With HSE06+D3, we obtain for Zn9O8(OH)F (C2) a computed E_g of 2.6 eV.
With HSE06 hybrid DFT, we obtain for magnesium incorporated on the copper sublattice (Mg_Cu) in CuInSeS (Cc) a (+/0) thermodynamic transition level above the valence band edge of 1.00 eV and a (+/0) thermodynamic transition level below the conduction band edge of 0.00 eV.
With r2SCAN meta-GGA, we obtain for HfNi6Ga (P4/mmm) a resistivity × MFP, worst axis of 19.9 ×10⁻¹⁶ Ω m² and a transport spin polarization of 8 %.
Calculations on YInSb2S8 (C2/m) with r²SCAN+D3(BJ) yield a formation enthalpy of -0.8 eV/atom.
With DFT (PBEsol), we obtain for TeSe3O (P1) (uniaxial strain ε = +4.5% along [010]) (remark: doubtful) a direction-averaged hole mass m_h (harmonic mean) of 0.724 m0.
Calculations on Na2BaMnI6 (R3) with r²SCAN+U+rVV10 yield a nearest-neighbour bond length d(Mn–I) of 2.94 Å, a nearest-neighbour bond length d(Na–I) of 3.09 Å and a nearest-neighbour bond length d(Ba–I) of 3.37 Å.
With r2SCAN meta-GGA, we obtain for NbWMo2 (Immm) an ε″ (interband, 3 eV) of 20 and an ε″ (interband, 5 eV) of 23.
Calculations on a nitrogen vacancy (V_N) in yttrium cyanamide (Y2(CN2)3) (C2/m) (Wyckoff 4i, x = 0.31, y = 0, z = 0.67, at equilibrium with the decomposition phases) with r²SCAN with HSE06 band edges (remark: further charges may be stable) yield an energy of defect formation with the Fermi level at the gap centre of 1.49 eV.
With r²SCAN+U, we obtain for NiInTeO6 (P4_2nm) a nearest-neighbour bond length d(Te–O) of 1.89 Å, a nearest-neighbour bond length d(Ni–O) of 1.92 Å and a nearest-neighbour bond length d(In–O) of 2.10 Å.
With r2SCAN meta-GGA, we obtain for CaSc(BO3)2 (R-3) an average phonon frequency of 468 cm^-1, a Debye temperature from the first moment of the phonon density of states of 897 K, a largest frequency gap in the phonon band structure of 246 cm^-1, a zero-point energy of 87.0 meV per atom and a constant-volume specific heat capacity at 298 K of 0.838 kJ/(kg K).
Calculations on Zr2Co3Al (P63/mmc) with r2SCAN meta-GGA yield a 11 component of the elastic stiffness tensor in Voigt notation of 254 GPa, a 12 component of the elastic stiffness tensor in Voigt notation of 71.9 GPa, a 13 component of the elastic stiffness tensor in Voigt notation of 84.4 GPa, a 33 component of the elastic stiffness tensor in Voigt notation of 216 GPa and a 44 component of the elastic stiffness tensor in Voigt notation of 25.3 GPa.
With HSE06+SOC, we obtain for conduction electrons in strontium aluminosilicate (SrAl2Si2O8) (P-3c1) a S (600 K, doping 1e+18 cm⁻³) of -489 μV K⁻¹ and a S (600 K, doping 1e+19 cm⁻³) of -294 μV K⁻¹.
Calculations on Mg8ZnN6 (P6_3/mcm) with r2SCAN meta-GGA yield an energy above the convex hull of 51 meV per atom, a cohesive energy E_c of 3.71 eV/atom and a mass per unit volume of 3.07 g cm⁻³.
Calculations on copper sesquioxide (Cu2O3) (R-3c) (absolute temperature 600 K) with r2SCAN meta-GGA yield a median MFP of heat-carrying phonons of 27 nm, a median v_g (heat carriers) of 3.6 km s⁻¹ and a median phonon lifetime (heat-carrying modes) of 6.6 ps.
With r²SCAN+U, we obtain for Ni2Sc2O7 (Fd-3m) an energy offset between the first and second valence bands of 0.00 eV.
With r2SCAN meta-GGA, we obtain for RbK2Gd(PO4)2 (P-3m1) a hydrostatic pressure coefficient of the energy gap of 27.6 meV/GPa, a computed dE_g/d ln V of -1.28 eV, a computed direct-gap volume deformation potential a_V of -1.69 eV, a slope of ln(magnetic moment) vs. ln(volume) of 0.01 and a B of 46.2 GPa.
With r2SCAN meta-GGA, we obtain for CaLa4Al2 (R-3m) an unscreened Drude plasma energy of 2.54 eV, a smallest principal value of unscreened ħω_p of 2.34 eV, a lowest bulk plasmon energy of 11.21 eV, a −ε_1/ε_2 at 633 nm of 0.18, a solar-weighted absorptance of an optically thick sample of 40 % and a T_lum (film thickness 10 nm) of 22 %.
With HSE06 hybrid DFT, we obtain for calcium manganese oxide (CaMnO3) (Imma) a highest Mn on-site moment magnitude within atom-centered spheres of 2.55 Bohr magnetons. Measurements on CaMnO3 (Pnma) find an ordered moment of 2.6 μB (for Mn).
With r2SCAN meta-GGA, we obtain for KErW (KErW2O8) (C2/c) (absolute temperature 600 K) a κ_L ∥ a (within one 100 nm grain) of 1.4 W m-1 K-1, a κ_L ∥ b (within one 100 nm grain) of 1.1 W m-1 K-1 and an intragranular κ_lat along the c axis (grain size 100 nm) of 1.9 W m-1 K-1.
Calculations on neodymium incorporated on the strontium sublattice (Nd_Sr) in antiperovskite Sr3SnO with HSE06 hybrid DFT (remark: 4f levels left out) yield a (+/0) thermodynamic transition level above the valence band edge of 0.16 eV and a (+/0) thermodynamic transition level below the conduction band edge of 0.00 eV.
With r2SCAN meta-GGA, we obtain for Sc6Pd5Pt (Immm) an ε″ (interband, 3 eV) of 3.9 and an ε″ (interband, 5 eV) of 15.
With MS1, we obtain for Mg2Rh (P-3m1) a DOS within ~0.2 eV of E_F of 0.437 states/eV per atom.
With r2SCAN meta-GGA, we obtain for La4IrPtAu2 (P2/m) an absorption cross section per particle volume (C_abs/V) for a small sphere immersed in water, 400 to 700 nm of 23 μm²/μm³ and an absorption cross section per particle volume (C_abs/V) for a small sphere immersed in water, 700 to 1350 nm of 4.1 μm²/μm³.
With r2SCAN meta-GGA, we obtain for MgGaGe (R-3m) a R at λ = 450 nm of 66 %, a R at λ = 550 nm of 60 %, a R at λ = 633 nm of 56 % and a R at λ = 650 nm of 56 %.
Calculations on a zinc vacancy (V_Zn) in Zn2Sn2As3P (C2) (at the allowed chemical potentials that minimize its formation energy) with r²SCAN+rVV10 with HSE06 band edges (remark: further charges may be stable) yield an energy of defect formation with the Fermi level at the gap centre of 1.47 eV.
With r2SCAN meta-GGA, we obtain for Cs2Al2O(PO4)2 (P-1) an average Bader volume per Cs atom of 37.0 Å3, an average Bader volume per Al atom of 3.5 Å3, an average Bader volume per P atom of 2.8 Å3 and an average Bader volume per O atom of 18.2 Å3.
With r2SCAN meta-GGA, we obtain for LaCdSbO (P4/nmm) (at 300 K) a lattice thermal conductivity κ_L in the a direction of 2.8 W m-1 K-1, a lattice thermal conductivity κ_l in the b direction of 2.8 W m-1 K-1 and a c-axis lattice thermal conductivity of 1.7 W m-1 K-1.
Calculations on Ag2Zn5 (C2/m) with r2SCAN meta-GGA yield an ε″ (interband, 3 eV) of 9.4 and an ε″ (interband, 5 eV) of 2.4.
With HSE06 hybrid DFT, we obtain for Ti3N2 (R-3c) a computed E_g of 0.0 eV.
With r²SCAN with HSE06 band edges, we obtain for germanium incorporated on the antimony sublattice (Ge_Sb) in Hf2Pd2AlSb (I-42d) a (0/-) thermodynamic transition level above the valence band edge of 0.05 eV and a (0/-) thermodynamic transition level below the conduction band edge of 0.64 eV.
Calculations on MnAl2Se2S2 (C2) with r2SCAN meta-GGA yield a magnetic moment per atom of 0.0 μB per atom.
With r²SCAN+rVV10, we obtain for SrAl2Se4 (Cccm) an average phonon frequency of the Sr atoms of 97 cm^-1, an average phonon frequency of the Al atoms of 316 cm^-1 and an average phonon frequency of the Se atoms of 143 cm^-1.